[r2SCANh] Be4B (No. 129): volume per atom = 7.8 Å³ per atom; vs measured: volume = 8.00 Å³/atom (diffraction)
[r2SCAN+D3(BJ)-ATM] NaLi2Se3S6 (No. 44): volume per atom = 21.5 Å³ per atom
[r2SCAN+rVV10] RhF4 (No. 14): bandgap pressure coefficient αP = 0.4 meV/GPa, calculated volumetric deformation potential of the energy gap = -0.01 eV, calculated aV (lowest direct gap) = -0.05 eV, volume scaling exponent of the magnetic moment = 0.08, bulk modulus −V(∂P/∂V) = 31.8 GPa
[r2SCAN+rVV10] CsAuCl4 (C2/c), (001) surface, ending in half a plane of Cs over Cl: direction-averaged surface stress (tensile positive) = -0.1 N/m
[r2SCAN+rVV10] TiB2(10-11) covered by hexagonal NbN(10-10): work of separation W_sep = 2.64 J m⁻², d_min (film–substrate) = 1.51 Å, work function of NbN minus that of TiB2 = 0.901 eV
[DFT-r2SCAN] CaRu6As4 (No. 187): PDOS(EF) of calcium 3d orbitals per eV per atom of Ca = 0.14, PDOS(EF) of ruthenium 4d orbitals per eV per atom of Ru = 0.66, PDOS(EF) of arsenic 4s orbitals per eV per atom of As = 0.040, PDOS(EF) of arsenic 4p orbitals per eV per atom of As = 0.12
[r2SCAN with HSE06 band edges] RhTe on diamond(111) (remark: this method failed its lab check): n-SBH = 4.02 eV, p-SBH = 1.28 eV
[DFT-r2SCAN] NiZn6 (Cmcm): elastic stiffness C44 = 66.3 GPa, elastic stiffness C55 = 32.1 GPa, elastic stiffness C66 = 55.2 GPa
[DFT-r2SCAN] VO2F (No. 9): energy above the convex hull = 32 meV per atom, atomization energy per atom = 5.42 eV per atom, ρ = 3.41 g/cm^3
[DFT-r2SCAN] CaCd2P2(10-10) slab (No. 164), outermost layer a half-occupied layer of Ca, subsurface CdP: Ca surface-atom displacement along the outward normal, referenced to the slab center = -0.38 Å
[r2SCAN+U] LiCrF4 (No. 14): electron DOS mass mde = 5.3 m_e, effective density of states for electrons at room temperature = 3e+20 cm⁻³, splitting between the lowest CB and the next like-spin CB = 0.61 eV, hole eff. mass = 17 m_e, mdh* = 23 m_e, effective valence band density of states (300 K) = 2.8e+21 cm⁻³
[r2SCAN+U] Ni8CrGe8Te7O48 (P312): ρ = 6.08 g/cm^3, formation energy with respect to competing phases = 48 meV per atom
[r2SCAN+rVV10] CsTlZrCl6 (P-31c): shortest Zr–Cl distance = 2.48 Å, shortest Tl–Cl distance = 3.18 Å, shortest Cs–Cl distance = 3.39 Å
[DFT-r2SCAN] β-Bi2O3: refractive index n⊥ for polarisation normal to c = 2.381, nc = 2.409; vs measured: Bi2O3 (α (bismite), P21/c): refractive index = 2.42 (at 589 nm)
[HSE06, with the vacuum from r2SCAN+rVV10] NbO(AsO4) (No. 85), (001) slab: E_vac − E_CBM (HSE06, most stable face) = 5.64 eV
[DFT-r2SCAN] Na2Li2ZnTeO6 (No. 5): mean Bader charge on sodium atoms = 0.87 e, mean Bader charge on lithium atoms = 0.90 e, mean Bader charge on zinc atoms = 1.34 e, mean Bader charge on tellurium atoms = 3.36 e, mean Bader charge on oxygen atoms = -1.37 e
[DFT-HSE06] Pt2SnO6 (C2/m): high-frequency dielectric constant = 5.50, refractive index = 2.35, double refraction = 0.876, R (below Eg) = 0.162, electronic polarizability = 15.5 Å³ per formula unit
[DFT-r2SCAN] Fr2Rb3IO6 (No. 12): valence-band separation Ev1 − Ev2 = 0.00 eV
[DFT-r2SCAN] EuP6N12H4 (No. 42): elastic stiffness C11 = 204 GPa, elastic stiffness C12 = 51.3 GPa, elastic stiffness C13 = 64.8 GPa, elastic stiffness C22 = 165 GPa, elastic stiffness C23 = 45.8 GPa, elastic stiffness C33 = 243 GPa
[DFT-r2SCAN] CaPd3 (I4/mmm): volume per atom = 17.1 Å³ per atom
[N12-SX] Zn2Hg2Se3Te (No. 156): volume per atom = 27.7 Å³ per atom
[DFT-HSE06] P2S7(010) slab (No. 14), outermost layer S, subsurface S, S, S and S, from the bulk band edges: surface EA = 3.80 eV
[DFT-HSE06] ordered Rb2Se0.5Te0.5(11-20) slab (No. 166), 5.8 Å thick layer: average nearest-neighbour interatomic distance = 3.400 Å, geometric slab thickness excluding atomic radii = 3.168 Å, separation of the closest pair of atoms = 3.353 Å
[r2SCAN+U] ScWF6 (No. 148): bandgap pressure coefficient αP = 20.7 meV/GPa, calculated volumetric deformation potential of the energy gap = -0.17 eV, calculated aV (lowest direct gap) = 0.12 eV, volume scaling exponent of the magnetic moment = -0.01, bulk modulus −V(∂P/∂V) = 8.3 GPa